{"compound": "HfZr4C4", "space_group": "C2", "system": "no spin", "method": "r2SCAN", "energy of formation [eV per atom]": -0.97}
{"compound": "Mg2Pt", "space_group": "I4/mcm", "method": "r2SCAN", "energy of formation [eV per atom]": -0.74, "measured": "formation enthalpy = -195.6 kJ/mol (powder, 298 K, solution calorimetry in tin)"}
{"compound": "Sc2Te2ClBr", "space_group": "Cm", "method": "r2SCAN+D3(BJ)", "energy of formation [eV per atom]": -1.71}
{"compound": "alpha-NaFeO2-type SrHfN2", "method": "r2SCAN", "energy of formation [eV per atom]": -1.60}
{"compound": "CoMn3O8", "space_group": "P6_3mc", "method": "r2SCAN+U", "energy of formation [eV per atom]": -1.54}
{"compound": "silicon(IV) oxide (SiO2)", "space_group": "Imma", "method": "r2SCAN", "energy of formation [eV per atom]": -3.00, "measured": "SiO2 (amorphous, glass): formation enthalpy = -903.49 kJ/mol"}
{"compound": "Hf2Co6B", "space_group": "Fm-3m", "method": "r2SCAN", "energy of formation [eV per atom]": -0.29}
{"compound": "YSc2Rh9", "space_group": "R-3m", "method": "r2SCAN", "energy of formation [eV per atom]": -0.56}
{"compound": "Pd5InSe", "space_group": "P4/mmm", "method": "PBEsol", "energy of formation [eV per atom]": -0.39}
{"compound": "V4SiSe8", "space_group": "F-43m", "method": "rMS-RPBEl", "remark": "doubtful: it includes the strain energy of another functional's geometry", "energy of formation [eV per atom]": -0.61}
{"compound": "elpasolite-type K2LiFeF6", "space_group": "Fm-3m", "method": "r2SCAN+U", "energy of formation [eV per atom]": -3.00}
{"compound": "Zr2FeNi", "space_group": "Amm2", "method": "r2SCAN", "energy of formation [eV per atom]": -0.17}
{"compound": "Cu10AlPt", "space_group": "P-62m", "method": "PBEsol", "energy of formation [eV per atom]": -0.10}
{"compound": "Ag2GaBO4", "space_group": "R-3m", "method": "r2SCAN", "energy of formation [eV per atom]": -1.33}
{"compound": "Cu2ZnGeS3Te", "space_group": "Aem2", "method": "optPBE-vdW", "remark": "doubtful: it includes the strain energy of another functional's geometry", "energy of formation [eV per atom]": -0.41}
{"compound": "Mg2Ir3PtSn4", "space_group": "P-4m2", "method": "r2SCAN", "energy of formation [eV per atom]": -0.20}
{"compound": "Y3Ge2", "space_group": "P4/mbm", "method": "optB86b-vdW", "energy of formation [eV per atom]": -0.86}
{"compound": "PaIO6", "space_group": "R-3", "method": "r2SCAN", "energy of formation [eV per atom]": -1.78}
{"compound": "TiW3P4", "space_group": "Pm", "method": "r2SCAN", "energy of formation [eV per atom]": -0.62}
{"compound": "VCr3Ni12", "space_group": "P4/mmm", "method": "r2SCAN", "energy of formation [eV per atom]": -0.04}
{"compound": "SrSc2Pt3", "space_group": "P4/mmm", "method": "r2SCAN", "energy of formation [eV per atom]": -1.15}
{"compound": "MgAu2O4", "space_group": "I4_1/a", "method": "r2SCAN", "energy of formation [eV per atom]": -0.97}
{"compound": "YRhIrSi2", "space_group": "I-4m2", "method": "r2SCAN", "energy of formation [eV per atom]": -1.19}
{"compound": "red copper oxide (Cu2O)", "space_group": "Pn-3m", "method": "r2SCAN+U", "energy of formation [eV per atom]": -0.57, "measured": "formation enthalpy = -168.6 kJ/mol (cubic)"}